Computed values

With r2SCAN + spin-orbit coupling, we obtain for CrZn4 in I4/m, #87 a spin magnetisation of 0.61 T.
With r2SCAN + spin-orbit coupling, we obtain for NbNi8 in I4/mmm, #139 a spin magnetisation of 0.30 T.
With r2SCAN + spin-orbit coupling, we obtain for Zr4FePt in I422, #97 a spin magnetisation of 0.21 T.
With r2SCAN + spin-orbit coupling, we obtain for Fe3Pd3Pt2 in Cmmm, #65 a spin magnetisation of 1.21 T.
With r2SCAN + spin-orbit coupling, we obtain for vanadium(III) oxyfluoride in Pmn21, #31 a spin magnetisation of 0.71 T.
Calculations on Nb3Fe8Cu in R3m with r2SCAN + spin-orbit coupling yield a spin magnetisation of 1.15 T.
With r2SCAN + spin-orbit coupling, we obtain for Sc4TiAu5 in P4/mmm, #123 a spin magnetisation of 0.09 T.
With r2SCAN + spin-orbit coupling, we obtain for LaCoNi4 in Cmmm, #65 a spin magnetisation of 0.43 T.
Calculations on CeFe9Si4 in I4/mcm, #140 with r2SCAN + spin-orbit coupling yield a spin magnetisation of 1.27 T. Experiment gives it a saturation moment per atom of 0.4071 μB (tetragonal, ordered NaZn13-derived, 10 K, SQUID magnetometry at 7 T).
Calculations on NiPt3Ag2 in P-3m1 with r2SCAN + spin-orbit coupling yield a spin magnetisation of 0.19 T.
With r2SCAN + spin-orbit coupling, we obtain for MgMnInS4 in Imma, #74 a spin magnetisation of 0.32 T.
Calculations on WFeCo2 in P4/mmm, #123 with r2SCAN + spin-orbit coupling yield a spin magnetisation of 0.49 T.
With r2SCAN + spin-orbit coupling, we obtain for Ta2MnRh9 in P4/mmm, #123 a spin magnetisation of 0.22 T.
With r2SCAN + spin-orbit coupling, we obtain for ScNi4Rh in F-43m a spin magnetisation of 0.40 T.
With r2SCAN + spin-orbit coupling, we obtain for Fe2MnAl in F-43m, #216 a spin magnetisation of 1.87 T. Measurements on Fe2MnAl (L21) find a saturation moment per atom of 0.395 μB (spontaneous magnetisation at 4.2 or 5 K).
Calculations on ZrTiCo11 in Imm2, #44 with r2SCAN + spin-orbit coupling yield a spin magnetisation of 1.31 T.
With r2SCAN + spin-orbit coupling, we obtain for TaMn3Rh4 in P4/mmm a spin magnetisation of 1.42 T.
Calculations on MnP2S6 in R3 with r2SCAN + spin-orbit coupling yield a spin magnetisation of 0.19 T.
With r2SCAN + spin-orbit coupling, we obtain for Ra2GdNbO6 in Fm-3m a spin magnetisation of 0.51 T.
Calculations on Mn2In2O7 in Fd-3m, #227 with r2SCAN + spin-orbit coupling yield a spin magnetisation of 0.61 T.